- Cs2HfF6 (#38): DFT-r2SCAN volume 19.2 Å^3/atom; vs measured: Cs2HfF6 (P-3m1): volume = 19.65 Å³/atom (diffraction)
- CaEu2F6 (#189): DFT-r2SCAN volume 13.6 Å^3/atom
- RbKNaSb (#216): HSEsol volume 33.4 Å^3/atom
- K3Mn2F7 (#139): DFT-r2SCAN volume 15.6 Å^3/atom
- NbN (#87): DFT-r2SCAN volume 13.1 Å^3/atom; vs measured: NbN (Fm-3m): volume = 10.52 Å³/atom (diffraction)
- BaPdCl4 (I4/mcm): r2SCAN+rVV10 volume 27.7 Å^3/atom; vs measured: BaPdCl4 (Pbcn): volume = 27.02 Å³/atom (diffraction)
- MgZrGa2 (P4/mmm): DFT-r2SCAN volume 17.8 Å^3/atom
- Co4Si3P (#146): DFT-r2SCAN volume 10.5 Å^3/atom
- PbBiO(PO4) (#12): DFT-r2SCAN volume 14.4 Å^3/atom
- AcTaO4 (#36): r2SCANh volume 14.2 Å^3/atom
- antiperovskite MgCNi3: DFT-PBEsol volume 10.7 Å^3/atom
- rock-salt ScP (Fm-3m): RPBE volume 19.3 Å^3/atom; vs measured: volume = 18.74 Å³/atom (diffraction)
- GdNiP (P-6m2): DFT-r2SCAN volume 17.3 Å^3/atom
- TiTcGe (P-62m): BEEF-vdW volume 15.2 Å^3/atom
- Cu: DFT (LDA) volume 10.8 Å^3/atom; vs measured: volume = 11.81 Å³/atom (diffraction)
- TiWC (#119): PW91 volume 13.0 Å^3/atom